Calculations on trigonal Ba₅Pt₃Sb (space group P3m1, No. 156) with r2SCAN+rVV10 yield a formation energy per atom of -0.82 eV/atom.
With r2SCAN+rVV10, we obtain for tetragonal BaAl₂Te₄ (space group P4/nbm, No. 125) a magnetization M of 0.00 μ_B/atom.
Calculations on GaN: GaN with 1 F, 1 Mg and 2 H added, and 1 Ga and 1 N removed, in charge state +1, structure 4b3dda with PBEsol yield a total energy change from the initial state of -2.01 eV.
Calculations on rhombohedral Bi₄Te₂S (space group R-3m, No. 166) with rev-vdW-DF2 yield a computed VBM–CBM gap of 0.00 eV.
With r2SCAN, we obtain for YNiP (space group P63/mmc) a density ρ of 5.88 g/cc, a cohesive energy of 5.39 eV/atom and an electronic density of states at the Fermi level N(E_F) of 0.53 per eV per atom.
Calculations on orthorhombic silver metasilicate (space group Cmcm, No. 63) with PET-OMAD-S (machine-learned potential) yield a wavenumber of the lowest-lying optical phonon at the Brillouin zone centre (negative if imaginary) of 22.61 cm^-1.
With r2SCAN, we obtain for NaAgOs2O6 (space group C2/c) a density ρ of 7.68 g/cc, a cohesive energy of 4.81 eV/atom and an electronic density of states at the Fermi level N(E_F) of 0.044 per eV per atom.
Calculations on tetragonal GdBiTe (space group P4/nmm, No. 129) with r2SCAN yield a bulk modulus of 60 GPa.
With r2SCAN, we obtain for Na2SiN2 (space group Ibam) a high-frequency dielectric constant ε_∞ of 3.50, a minimum optical vibrational frequency of 61 cm^-1 and a Pekar factor 1/ε_∞ − 1/ε_0 of 0.188.
Calculations on rhombohedral Sr₂CuO₂Br (space group R-3m, No. 166) with HSE06 yield a computed VBM–CBM gap of 4.20 eV.
When PbCO3 (Pnma) is measured, the highest zone-centre phonon is 1477 cm⁻¹ (298 K, Raman spectroscopy). With HSE06, we obtain for rhombohedral lead carbonate (space group R-3c, No. 167) (remark: without LO-TO splitting) a highest Γ-point phonon frequency of 1444 cm^-1.
Experimentally, ZnF2 (P42/mnm) has a C33 of 192.2 GPa, a C44 of 39.5 GPa and a Poisson's ratio of 0.334 (rutile, 296 K, Hill average from single-crystal elastic constants, ultrasonic pulse). Calculations on rutile zinc fluoride with PBEsol yield an elastic constant C33 of 199.2 GPa, an elastic constant C44 of 34.64 GPa and a Poisson's ratio (Voigt–Reuss–Hill average) of 0.358.
With HSE06, we obtain for Tl4BaSnTe4 (space group P2/m) a computed smallest direct gap of 1.12 eV.
Calculations on B1 scandium arsenide with PBEsol with the coupling to phonons yield an electronic heat capacity coefficient γ_el of 0.73 mJ/(mol K²).
With r2SCAN+U+rVV10, we obtain for tetragonal Cu₂CoI₄ (space group I-42m, No. 121) a maximum local moment m_max of 2.54 Bohr magnetons, a volume magnetization μ_0M of 0.00 T and an energy gain of the FM state over the most stable alternative spin configuration of -4 meV per magnetic atom.
With HSEsol, we obtain for triclinic PdSe₂Br₆ (space group P-1, No. 2) a computed smallest direct gap of 2.68 eV, a density ρ of 4.15 g/cc and a ΔE vs. competing phases of 9 meV/atom.
With r2SCAN with the coupling to phonons, we obtain for orthorhombic LaCu₃Al₂ (space group Cmmm, No. 65) a γ (r2SCAN) of 7.66 mJ/(mol K²).
As measured, KReO4 (I41/a) has a formation enthalpy of -264.02 kcal/mol, or -1.9082 eV/atom (298 K). With r2SCAN, we obtain for KReO4 (space group I-42m) a formation energy per atom of -2.01 eV/atom.
Calculations on antifluorite Rb2S (space group Fm-3m) (+2.25% uniaxial strain along [001]) with PBE yield an effective mass of electrons of 0.34 m_e.
Calculations on Cs3Au3Sb2 (space group R-3m) with HSEsol yield a computed VBM–CBM gap of 1.66 eV.
With r2SCAN, we obtain for a (001) slab of lutetium nitride (~10 Å thick) an IP of 3.44 eV.
With MACE-MPA-0 (machine-learned potential), we obtain for a S substitutional on Sb (S_Sb) in hexagonal SrCuSb (space group P6₃/mmc, No. 194) (1 in every 8 substituted) a ΔE_sub of -0.48 eV.
Calculations on trigonal Rh₂HfS₆ (space group P-31m, No. 162) with r2SCAN+D4 yield a magnetization M of 0.00 μ_B/atom.
With r2SCAN, we obtain for AlB2-type niobium diboride (ε_[11-20] = -2%, uniaxial) an average volume per atom of 9.1 Å3/atom.
Calculations on rhombohedral La₂RhI₂ (space group R-3m, No. 166) with r2SCAN+D3 yield an average volume per atom of 34.6 Å3/atom.
When LuCu5S4 (hexagonal Cu5RTe4 type) is measured, the density is 5.77 g/cm³ (direct density measurement). With PBE, we obtain for monoclinic LuCu₅S₄ (space group C2/m, No. 12) (non-spin-polarized) a density ρ of 5.87 g/cc, a cohesive energy of 3.96 eV/atom and an electronic density of states at the Fermi level N(E_F) of 0.24 per eV per atom.
With r2SCAN+rVV10, we obtain for rhombohedral LiRh₄As₂ (space group R-3m, No. 166) a density ρ of 9.86 g/cc, a ΔE vs. competing phases of -13 meV/atom, a cohesive energy of 4.99 eV/atom and an electronic density of states at the Fermi level N(E_F) of 0.21 per eV per atom.
Calculations on B2 ScRu with PBE yield an electronic DOS in a window of about ±0.2 eV centered on the Fermi energy of 0.935 states/eV per atom and a Fermi velocity averaged over the Fermi surface of 5.157 10⁵ m/s.
With PBE+D3(BJ), we obtain for CsK3F4 (space group Pm-3m) a ΔE_mix vs. Fm-3m CsF and Fm-3m KF of 55.44 meV/atom.
Calculations on MnZn2P2 (space group P-3m1) with HSE06 yield a computed VBM–CBM gap of 0.70 eV.
With the Bethe-Salpeter equation (on r2SCAN's bands), we obtain for monoclinic AgPS₃ (space group C2/m, No. 12) an E_b^BSE (lowest singlet exciton) of 0.360 eV, an energy separation from S_1 to the first bright excitonic state of 137 meV, an energy difference ΔE between the first non-dark singlet state and the lowest singlet state of 110 meV, a total oscillator strength density of the lowest-lying bright exciton of 0.30 per nm³, a f_osc (first bright exciton, optimal polarization) of 0.9 per nm³ and an exciton singlet–triplet splitting of 73.3 meV.
With r2SCAN+rVV10, we obtain for a sheet of WMo3O12 (space group Amm2) (1 layer) a cleavage energy of 0.40 J/m^2.